Task: estimate the r²SCAN result for orthorhombic Ti3Si in Cmcm (spin polarisation off).
Answer: density 4.61 g/cm³, cohesive energy 5.15 eV/atom and states at Fermi level 0.814 per eV per atom

Task: estimate the HSE06 result for kesterite Cu2ZnGeS4 in I-4.
Answer: onset of strong absorption (10 per μm) 2.664 eV, reflectance at 589 nm 25.64 %, refractive index at 589 nm 3.046, extinction coefficient at 589 nm 0.129, refractive index at 193 nm 2.492 and extinction coefficient at 193 nm 1.299
In the lab, it shows a refractive index of 2.65 (at 886 nm, variable-angle spectroscopic ellipsometry).

Q: What does r²SCAN give for tetragonal Rh4IrAl5 in P4/mmm?
A: The mean Bader charge (Rh) is -2.07 e, the mean Bader charge (Ir) is -2.40 e and the mean Bader charge (Al) is 2.14 e.

Q: What does rev-vdW-DF2 give for tetragonal PdNi2Cd3 in P4/mmm?
A: The density of states within about 0.4 eV of the Fermi level is 0.439 states/eV per atom.

Q: What does r²SCAN+U give for cubic CsMg4Mn6O15 in Im-3m?
A: The interband ε2 (0.5 eV) is 19, the interband ε2 (0.75 eV) is 4.6, the interband ε2 (1 eV) is 2.3, the interband ε2 (1.25 eV) is 1.5, the interband ε2 (1.5 eV) is 1.2 and the interband ε2 (2 eV) is 0.87.

Task: estimate the r²SCAN+SOC result for SrCaGe2O6 in C2/c.
Answer: valence spin splitting 0.00 meV, valence spin splitting coefficient α 0.00 eV Å, conduction spin splitting 0.00 meV and conduction spin splitting coefficient α 0.00 eV Å

Q: What does HSE06 give for monoclinic Co6OF11 in Cm?
A: The calculated band gap is 2.72 eV.

Q: What does r²SCAN give for a v_Fe^× center in cubic Co2FeAl in Fm-3m (Fe-rich regime) (remark: ends as Co on Fe's site beside a vacancy of Co)?
A: The defect formation energy is 2.31 eV.

Task: estimate the r²SCAN result for cubic Co23B6 in Fm-3m.
Answer: energy of formation -0.09 eV/atom

Q: What does r²SCAN give for tetragonal LaRuSi in P4/nmm?
A: The mean interband ε2 from 800 to 2500 nm is 19.

Task: estimate the DD-RSH-CAM result for monoclinic Y2In2Se5S in Cm (under uniaxial strain of -1.5% in the [001] direction).
Answer: calculated smallest direct gap 1.498 eV

Q: What does r²SCAN give for tetragonal Hf4AlSi in I422?
A: The states at Fermi level with spin-orbit coupling is 0.62 per eV per atom and the cohesive energy with spin-orbit coupling is 5.95 eV/atom.

Task: estimate the r²SCAN+rVV10 result for Cs2OsP2 in Ibam.
Answer: energy of formation -0.44 eV/atom

Q: What does HSE06 with spin-orbit coupling give for α-GaN (using the r²SCAN-relaxed structure)?
A: The calculated least direct gap is 3.19 eV.
Experimentally, it has a band gap of 3.51 eV (wurtzite, 2 K).

Task: estimate the r²SCAN+rVV10 result for Ag(111) on top of Sr-terminated SrHfO3(101) (remark: this method failed a lab check: a work of adhesion's change between two substrates).
Answer: work of separation 0.720 J/m², work of adhesion (at most twice the metal's surface energy) 0.720 J/m² and contact angle 115 degrees

Task: estimate the r²SCAN+U result for trigonal Li2MnF6 in P-3m1.
Answer: rms displacement along one axis at 298 K (Li) 0.137 Å, rms displacement along one axis at 298 K (Mn) 0.077 Å and rms displacement along one axis at 298 K (F) 0.101 Å

Q: What does r²SCAN+rVV10 give for CuAu-type InGaAs2?
A: The volume is 25.2 Å³/atom.

Q: What does r²SCAN give for Mg4PdAg3 in P4/mmm?
A: The states at the Fermi level per eV per atom of its element (Pd 4d) is 0.15 and the states at the Fermi level per eV per atom of its element (Ag 4d) is 0.025.

Q: What does TM give for 4H hexagonal Ag (under uniaxial strain of -2.4% in the [11-20] direction) (remark: doubtful)?
A: The energy relative to the unstrained cell is 3.559 meV/atom.

Task: estimate the r²SCAN result for tetragonal Ba2Pt3AuIn4 in P-4m2.
Answer: field gradient Vzz (Ba) 1.03 ×10²¹ V/m², quadrupole coupling size (Ba) 5.89 MHz and highest NQR line (Ba) 2.96 MHz

Q: What does GFN1-xTB (tight binding) give for orthorhombic Ge2Si5C in Pmm2?
A: The volume is 19.7 Å³/atom.

Q: What does r²SCAN give for chalcopyrite BeSiN2 in I-42d?
A: The electronic permittivity by r2SCAN is 4.29.

Q: What does r²SCAN give for cubic Rh7In in Fm-3m?
A: The plasma frequency is 7.20 eV, the rms Fermi velocity is 5.36 ×10⁵ m/s and the resistivity times mean free path is 5.35 ×10⁻¹⁶ Ω m².

Q: What does HSE06 give for Tl3CrS3 in P21/m?
A: The calculated least direct gap is 1.24 eV and the calculated band gap with spin-orbit coupling is 0.64 eV.

Q: What does DD-RSH-CAM give for a Se_O center (site 1 of 3) in monoclinic NaPb2O6I in P21/c (1/24 substitution)?
A: The calculated widest gap near the Fermi level is 4.118 eV and the calculated gap between filled and empty levels is 4.118 eV.

Q: What does r²SCAN+rVV10 give for monoclinic ReOF4 in C2/c?
A: The energy of formation is -2.28 eV/atom.

Task: estimate the r²SCAN+U result for Na2TlPuBr6 in R3.
Answer: volume 34.3 Å³/atom

Task: estimate the r²SCAN+rVV10 result for orthorhombic Sr2HfSe4 in Pbam.
Answer: energy above hull 39 meV/atom, cohesive energy 5.04 eV/atom, density 5.70 g/cm³ and formation energy with spin-orbit coupling -1.986 eV/atom

Task: estimate the r²SCAN result for monoclinic BaMg3Zn2 in C2/m.
Answer: elastic constant (C46) -2.0 GPa

Q: What does HSE06+SOC give for electrons in CsAlBr4 in Pnma?
A: The Seebeck coefficient at 900 K (doping 1e+18 per cm³) is -513 μV/K, the Seebeck coefficient at 900 K (doping 1e+19 per cm³) is -317 μV/K and the Seebeck coefficient at 900 K (doping 1e+20 per cm³) is -142 μV/K.

Task: estimate the r²SCAN result for cubic Fe in Fd-3m.
Answer: mean Bader charge (Fe) 0.00 e

Q: What does r²SCAN+D3(BJ)-ATM give for orthorhombic In4NSb3 in Pmm2?
A: The volume is 28.7 Å³/atom.